Computed values

* SrY2TiO6 (space group P2_1, #4): r2SCAN cell volume per atom 13.0 Å³ per atom
* OsPS (space group P2_1/c, #14): r2SCAN optical permittivity ε_opt 15.15, frequency of the lowest Γ-point optical mode 148 cm^-1, maximum phonon frequency ω_max at Γ (with NAC) 513 cm^-1
* RbCoFeF7 (space group P4mm, #99): r2SCAN ρ 3.67 g/cm³, cohesive energy per atom 4.18 eV/atom
* Ba4Bi2O (space group I4mm, #107): PBE ρ 6.09 g/cm³, cohesive energy per atom 3.71 eV/atom
* germanium(II) chloride (space group Pbcn, #60): rev-vdW-DF2 ΔH_f -0.93 eV/atom
* calcium carbonate (space group P6_322, #182): r2SCAN ΔH_f -2.42 eV/atom; vs experimental value: CaCO3 (phase not stated): formation enthalpy = -1207.1 kJ/mol (298 K, polymorph not named, listed separately from calcite)
* CsNa2CuO2 (space group Pnnm, #58), temperature: 300: Boltzmann equation in r2SCAN r2SCAN BTE lattice thermal conductivity at 300 K, averaged over x, y and z 1.46 W m-1 K-1
* IrRhPt2 (space group P3m1, #156): r2SCAN DOS within ~0.2 eV of E_F 1.401 states/eV per atom, average electron speed at the Fermi level 3.545 10⁵ m/s, Voigt–Reuss–Hill shear modulus 96.62 GPa, E_VRH 261.0 GPa, C11 480.1 GPa, C12 211.2 GPa
* Ti2AlN MAX phase: PBE cell volume per atom 13.3 Å³ per atom
* SrFeNC2 (space group P4/mmm, #123): PBE ΔH_f 0.95 eV/atom
* monoclinic perovskite bismuth manganese trioxide (space group C2/c, #15): HSE06 max. atomic moment 3.31 μ_B, magnetization 0.00 T, energy change from FM to the most stable non-FM ordering -110 meV per magnetic atom; vs experimental value: saturation moment per atom = 0.72 μB (monoclinic distorted perovskite, ceramic, 5 K, magnetometry); BiMnO3 (monoclinic perovskite, C2): ordered moment = 3.2 μB (for Mn, 20 K, neutron powder diffraction)
* boron nitride (space group F-43m, #216), at 16 GPa: PBEsol cell volume per atom 5.6 Å³ per atom; vs experimental value: BN (F-43m) at ambient pressure: volume = 5.91 Å³/atom (diffraction)
* niobium(IV) carbide (space group P-6m2, #187), on the lattice of NbN: optB88-vdW frequency of the lowest Γ-point optical mode (negative values denote imaginary frequencies) 515.3 cm^-1
* SnSi5C6 (space group P3m1, #156), P-for-Si substitution (site 5 of 5), 1 in 15: PBE (remark: doubtful) net μ_spin per cell 0.250 μ_B, maximum site-projected spin moment 0.011 μ_B
* mercuric sulfide (space group P3_121, #152): PET-OMAD-S (machine-learned potential) relative energy vs. the sphalerite-type polymorph 110.9 meV per atom
* hexagonal magnesium diboride, +1.6% uniaxial strain along [0001]: PBEsol mean lateral strain ε_lat -0.130 %
* Rh2H3 (space group P-4m2): PBEsol ρ 9.33 g/cm³, total density of states (TDOS) at E_F 0.82 per eV per atom
* Tl4WO5 (space group P-1, #2): HSE06 magnetic moment per atom 0.00 μB per atom
* Li2CuO2 (space group Immm): r2SCAN magnetic moment per atom 0.00 μB per atom; vs experimental value: saturation moment per atom = 0.198 μB (single crystal, in a saturating field, 1.45 K, pulsed-field magnetization to 60 T)
* BiSbTe3 (space group R3m, #160), atomically thin sheet, 1 layer: PBE+D3(BJ) cleavage energy 0.47 J/m^2
* CSi5 (space group I-4m2): PET-OMAD-S (machine-learned potential) cell volume per atom 16.3 Å³ per atom
* TaSiC2 (space group P63mc): RPBE DOS within ~0.4 eV of E_F 0.340 states/eV per atom
* LiCaBi (space group Pnma, #62): HSE06 calculated band gap 1.08 eV
* LaInTe2 (space group R-3m): HSE06 calculated E_g (direct) 1.56 eV
* La2BiH3 (space group C2/m, #12): HSE06 calculated E_g (direct) 1.08 eV, ρ 7.08 g/cm³, decomposition energy ΔE_d (compound minus competing phases) 10 meV per atom
* TlMnCl3 (space group Pnma): r2SCAN+U largest altermagnetic splitting between spin-up and spin-down bands 0.14 eV, average altermagnetic spin splitting 0.012 eV, stabilization energy of the best altermagnetic state over the best non-altermagnetic state 4.7 meV per magnetic atom
* B4SeS3 (space group R-3m): r2SCAN+rVV10, averaged at 300 K average hole effective mass 0.59 m_0
* LiURuO6 (space group P-31c, #163): r2SCAN magnetic moment per atom 0.00 μB per atom
* TiMoN2 (space group P-6m2): PBEsol Debye temperature Θ_D from the average sound velocity 858.5 K
* B2PSb (space group R3m, #160): LAK (remark: without LO-TO splitting) top zone-centre optical mode 766 cm^-1
* AgMnTe2 (space group P4/mmm): r2SCAN+rVV10 ρ 7.15 g/cm³, cohesive energy per atom 3.18 eV/atom, total density of states (TDOS) at E_F 0.316 per eV per atom
* CsOH·2H2O (space group P4mm, #99), compare: structure: PBEsol band gap calculated with the PBEsol functional 4.66 eV